Calculated properties

* sphalerite-type cadmium selenide, under 3 GPa pressure: DFT-PBEsol Poisson's ratio from the Hill-averaged bulk and shear moduli 0.405, longitudinal sound velocity v_l (polycrystalline) 3.747 km s⁻¹, transverse elastic wave velocity in the polycrystal 1.495 km s⁻¹, elastic-constant Debye temperature T_D 168.6 K [experiment: CdSe (P63mc) at ambient pressure: Poisson's ratio = 0.37, longitudinal speed of sound = 3.68 km/s (polycrystal, 295 K, ultrasonic pulse-echo), transverse speed of sound = 1.54 km/s (300 K), Debye temperature = 182 K]
* Hg3MgO6Zn2 (space group P3m1, No. 156), Al(Zn) center (site 2 of 2), sublattice concentration 1/6: r²SCAN+rVV10 ΔE_sub -4.37 eV
* HCN (hydrogen cyanide) (space group Imm2, No. 44): BSE on r²SCAN X-ray linear dichroism (XLD) at the nitrogen K edge 15.857 Mb, Bethe-Salpeter exciton binding energy E_b of the first N 1s absorption peak 6.2 eV
* Hf4Ni7Sn6 (space group Im-3m, No. 229): DFT-PBE theoretical density 10.45 g/cm³, decomposition energy ΔE_d (compound minus competing phases) 206 meV atom⁻¹, cohesive energy of the solid 4.89 eV/atom, density of states at the Fermi energy 1.06 per eV per atom
* B2CrO4 (space group I-4, No. 82), double counting: following, kelvin: 600: PBEsol+DMFT at 600 K minimum of the magnetic-ion character at the VBM and at the CBM (DMFT, 0 if gapless or if the gap is set by a wide band) 87 %, DMFT lasting moment m averaged over the Cr sites 3.9 μ_B
* rutile-type ruthenium dioxide: DFT-PBEsol ω_ln 37.5 meV, clean-limit London penetration depth 75 nm, ξ_0 (clean limit) 9 nm, superconducting gap anisotropy on the Fermi surface 83 %, λ × mean-squared phonon energy 2009 meV²
* B6P (boron subphosphide) (space group R-3m, No. 166), biaxially strained by -1.2% in the (0001) plane: DFT-PBEsol lowest zone-center optical phonon frequency (negative if imaginary) 324.1 cm⁻¹, Tr(κ_L)/3 at 300 K 220.1 W/mK, phonon thermal conductivity κ_ph in the plane normal to c at 300 K 231.1 W/mK, κ_L,c(300 K) 198.3 W/mK, mean κ_lat of the monoisotopic crystal at T = 300 K 249.7 W/mK [experiment: unstrained B6P (R-3m): thermal conductivity = 0.38 W/(cm K) (polycrystal, 298 K, impure oligocrystalline sample)]
* AlCuPt (space group P3m1, No. 156): EAM (force field) (remark: doubtful: it relaxed to a cell whose proportions differ from the given one's by over 8%) elastic tensor component C44 39.13 GPa, Poisson's ratio from the Hill-averaged bulk and shear moduli 0.359, longitudinal sound velocity v_l (polycrystalline) 4.297 km s⁻¹, transverse elastic wave velocity in the polycrystal 2.016 km s⁻¹, elastic-constant Debye temperature T_D 280.5 K
* ZrNF (zirconium nitride fluoride) (space group R-3m, No. 166): r²SCAN, of the electrons alone, at long wavelengths Δn 0.388, index of refraction (n) 2.337
* Se4SnTi, Sb(Sn) center in a sheet, 25% Sb-doped: RPBE work function Φ 5.50 eV
* fluorite-type strontium chloride (space group Fm-3m, No. 225), biaxially strained by +0.5% in the (110) plane: PET-MAD-S 1.6 (machine-learned potential) average volume per atom 28.6 Å^3/atom [experiment: unstrained SrCl2 (Fm-3m): volume = 28.30 Å³/atom (diffraction)]
* AlBP2 (space group P-4m2, No. 115): PET-OMAD-S (machine-learned potential) average volume per atom 15.7 Å^3/atom